Calculations on CsFe(CN)₃ in Fm3̄m, #225 with r2SCAN + SOC yield an Eg (r2SCAN+SOC) of 2.77 eV.
With r2SCAN + SOC, we obtain for SrHf(PO₄)₂ in C2/c, #15 an Eg (r2SCAN+SOC) of 5.67 eV.
With r2SCAN + SOC, we obtain for Ba2AlTaS6 in R-3m an Eg (r2SCAN+SOC) of 0.73 eV.
With r2SCAN + SOC, we obtain for C17H15N3O3 in Cc an Eg (r2SCAN+SOC) of 2.15 eV.
Calculations on Zr₂OS₃ in C2/m, #12 with r2SCAN + SOC yield an Eg (r2SCAN+SOC) of 1.40 eV.
With r2SCAN + SOC, we obtain for BaYCuTe2Se in Cmcm an Eg (r2SCAN+SOC) of 0.70 eV.
Calculations on RbKBeH₄ in Cmcm, #63 with r2SCAN + SOC yield an Eg (r2SCAN+SOC) of 4.79 eV.
With r2SCAN + SOC, we obtain for lead zirconium oxide (PbZrO₃) in Pba2, #32 an Eg (r2SCAN+SOC) of 3.23 eV.
Calculations on RbKTeO3 in P-3 with r2SCAN + SOC yield an Eg (r2SCAN+SOC) of 3.90 eV.
Calculations on Ra4SrH10 in R-3m with r2SCAN + SOC yield an Eg (r2SCAN+SOC) of 1.48 eV.
Calculations on CsU₂O₄F₅ in Cmcm, #63 with r2SCAN + SOC yield an Eg (r2SCAN+SOC) of 2.19 eV.
With r2SCAN + SOC, we obtain for Ag₂PdF₄ in P2₁/c, #14 an Eg (r2SCAN+SOC) of 1.29 eV.
Calculations on Ba₂TiS₄ in P2₁/c, #14 with r2SCAN + SOC yield an Eg (r2SCAN+SOC) of 2.48 eV.
Calculations on C12H10Cl2N2Zn in P-1 with r2SCAN + SOC yield an Eg (r2SCAN+SOC) of 2.20 eV.
Calculations on KAg₂YF₆ in R3, #146 with r2SCAN + SOC yield an Eg (r2SCAN+SOC) of 2.63 eV.
With r2SCAN + SOC, we obtain for Fr2Ga2As2O7 in Imm2 an Eg (r2SCAN+SOC) of 4.03 eV.
With r2SCAN + SOC, we obtain for defect chalcopyrite cadmium gallium telluride an Eg (r2SCAN+SOC) of 1.36 eV.
Calculations on K₂Tl₂ZnF₆ in C2/m, #12 with r2SCAN + SOC yield an Eg (r2SCAN+SOC) of 3.70 eV.
Calculations on CaZnPI in R3̄m, #166 with r2SCAN + SOC yield an Eg (r2SCAN+SOC) of 1.33 eV.
Calculations on baddeleyite-type scandium oxide fluoride with r2SCAN + SOC yield an Eg (r2SCAN+SOC) of 5.04 eV.
With r2SCAN + SOC, we obtain for monoclinic strontium metaniobate an Eg (r2SCAN+SOC) of 3.53 eV. Experiment gives it a band gap of 4.18 eV (powder, UV-vis diffuse reflectance absorption edge).
Calculations on BiCdCl in Cm, #8 with r2SCAN + SOC yield an Eg (r2SCAN+SOC) of 0.18 eV.
Calculations on CsLiLa₂S₄ in Cmcm, #63 with r2SCAN + SOC yield an Eg (r2SCAN+SOC) of 2.34 eV.
Calculations on Rb₂Cu₂HfTe₄ in C222, #21 with r2SCAN + SOC yield an Eg (r2SCAN+SOC) of 1.53 eV.